Simulation summary

trigonal PaCoP in #164
functional: r²SCAN
absorption of a small sphere in water (400 to 700 nm): 13 μm²/μm³
absorption of a small sphere in water (700 to 1350 nm): 4.1 μm²/μm³

orthorhombic Zr6PtC4 in #63
functional: r²SCAN
states at Fermi level with spin-orbit coupling: 0.29 per eV per atom
cohesive energy with spin-orbit coupling: 7.29 eV/atom

orthorhombic TcP3 in #62
functional: r²SCAN
energy of formation: -0.52 eV/atom

α-quartz SiO2, +3.6% shear deformation between [11-20] and [0001]
functional: HLE17
calculated band gap: 7.07 eV
observed: unstrained SiO2 (α-quartz, P3121): band gap = 8.9 eV

triclinic Sr2La8SnSi5O26 in #1
functional: r²SCAN
bulk modulus: 118 GPa

orthorhombic MgSb2H2F14 in #62
functional: r²SCAN
volume: 14.1 Å³/atom
observed: volume = 14.14 Å³/atom (diffraction)

monoclinic NbO2 in #5
functional: r²SCAN
remark: metallic, and in good metals electrons carry most of the heat
bulk over shear modulus: 2.25
longitudinal sound speed: 6.65 km/s
transverse sound speed: 3.51 km/s
mean sound speed: 3.93 km/s
Debye temperature: 499 K
minimum lattice thermal conductivity: 1.4 W/(m K)
observed: NbO2 (I41/a): Debye temperature = 591 K (single crystal, 295 K, from elastic constants, ultrasonic pulse transit times); NbO2 (tetragonal, I41/a): longitudinal speed of sound = 7.877 km/s (298 K, Hill average from single-crystal constants, ultrasonic pulse), transverse speed of sound = 4.041 km/s (296 K, Hill average from single-crystal constants, ultrasonic pulse)

hexagonal TaNb3S6 in #182
functional: r²SCAN
cohesive energy: 5.78 eV/atom
density: 5.90 g/cm³
formation energy with spin-orbit coupling: -1.278 eV/atom

ZrSbSe in Immm
functional: r²SCAN
mean Bader charge (Zr): 1.75 e
mean Bader charge (Sb): -0.68 e
mean Bader charge (Se): -1.07 e

Ni(111)/1L-ZrS3
functional: r2SCAN+rVV10
remark: the sheet didn't stay whole
unrelaxed work of separation: 2.372 J/m²
spacing: 1.857 Å
work function of the contact: 5.029 eV
change of vacuum level on adding the sheet: -0.138 eV

tetragonal Ru5Ir4(301) slab in #139
functional: RPBE
remark: on (301), next to Ir and Ru
barrier to splitting adsorbed N2 in RPBE: 1.70 eV
barrier to splitting gaseous N2 in RPBE: 1.41 eV
energy of N2's fragments side by side in RPBE: -1.03 eV
transition-state energy for splitting N2 in RPBE: 1.414 eV

AmMgH4 in Cmc21
functional: r²SCAN
states at the Fermi level per eV per atom of its element (Am 6d): 0.13
states at the Fermi level per eV per atom of its element (Am 5f): 0.25
states at the Fermi level per eV per atom of its element (H 1s): 0.013

orthorhombic CaAgGe2 in #62, yttrium-on-calcium substitution, 1 of 8 replaced
functional: HSE06
density of states within about 0.4 eV of the Fermi level: 0.212 states/eV per atom

tetragonal Ra2FeWO6 in #139
functional: r2SCAN+U
density: 9.17 g/cm³
energy above competing phases: -18 meV/atom

tetragonal LiOH in #129
functional: r2SCAN with spin–orbit coupling
valence spin splitting: 0.00 meV
valence spin splitting coefficient α: 0.00 eV Å
conduction spin splitting: 0.00 meV
conduction spin splitting coefficient α: 0.00 eV Å

φ-Mn3Al10
functional: r²SCAN
percent change of axes for 1 percent of volume (a): 0.29
percent change of axes for 1 percent of volume (c): 0.43

2H-WS2
functional: r2SCAN+rVV10
volume: 18.1 Å³/atom
observed: volume = 17.68 Å³/atom (diffraction)

hexagonal Ir12In2Si7 in #174
functional: r²SCAN
reflectance (450 nm): 50 %
reflectance (550 nm): 49 %
reflectance (633 nm): 52 %
reflectance (650 nm): 52 %

double perovskite Sr2MgUO6, magnesium monovacancy
functional: r2SCAN with HSE06 band edges
remark: further charges may be stable
transition level below conduction band (+2/+1): 3.29 eV
transition level above valence band (+1/-1): 0.95 eV
transition level below conduction band (+1/-1): 3.08 eV
transition level above valence band (-1/-2): 1.11 eV
transition level below conduction band (-1/-2): 2.92 eV

monoclinic Cu7Ag in #12
functional: r²SCAN
mean Bader charge (Cu): 0.02 e
mean Bader charge (Ag): -0.14 e

tetragonal La6GaSn in #123
functional: r²SCAN
elastic constant (C11): 64.1 GPa
elastic constant (C12): 31.2 GPa
elastic constant (C13): 29.8 GPa
elastic constant (C33): 65.5 GPa
elastic constant (C44): 28.3 GPa
elastic constant (C66): 28.1 GPa

trigonal SrPtIrO6 in #149
functional: r2SCAN shifted to the HSE06 gap
refractive index at 589 nm (across c): 4.32
refractive index at 589 nm (along c): 2.14

tetragonal Fe5AlSi4 in #123
functional: r²SCAN
root-mean-square Fermi velocity: 5.83 10⁵ m/s
plasma frequency along a: 4.38 eV
plasma frequency along b: 4.38 eV
plasma frequency along c: 3.20 eV

hexagonal TiSe2 in #186, (0001) in-plane biaxial strain of +1.6%, no out-of-plane cell relaxation
functional: N12
remark: doubtful: the average over energy may be far from the value at the Fermi level itself, and can even change the other way
density of states within about 0.2 eV of the Fermi level: 0.363 states/eV per atom